Poisson's ratio: theory against experiment

θ-Fe3C
- measured: 0.361 (cementite)
- measured: 0.301 (laser ultrasonics at room temperature)
- calculated, revPBE+D3: 0.33
- calculated, rVV10: 0.358
- calculated, optB86b-vdW: 0.346

α-CsPbCl3
- measured: 0.373 (cubic perovskite, single crystal, 323 K, isotropic Hill average from single-crystal elastic constants, ultrasonic pulse)
- calculated, HSE06: 0.311
- calculated, MACE-MPA-0 (machine-learned potential): 0.3
- calculated, PBE: 0.312
- calculated, PBEsol: 0.324
- calculated, revPBE: 0.297

4H-SiC (P63mc)
- measured: 0.14 (4H)
- measured: 0.21 (4-layer polytype, 298 K, 4H or 6H polytype)
- calculated, SevenNet-0 (machine-learned potential): 0.253
- calculated, r2SCAN: 0.155
- calculated, HSE06: 0.163
- calculated, LDA: 0.168
- calculated, PBEsol: 0.172

h-BN
- measured: 0.1 (hexagonal, ceramic, hot isostatically pressed, porosity up to 2%)
- calculated, GFN1-xTB (tight binding): 0.24
- calculated, LDA: 0.221
- calculated, r²SCAN+rVV10: 0.22
- calculated, rev-vdW-DF2: 0.226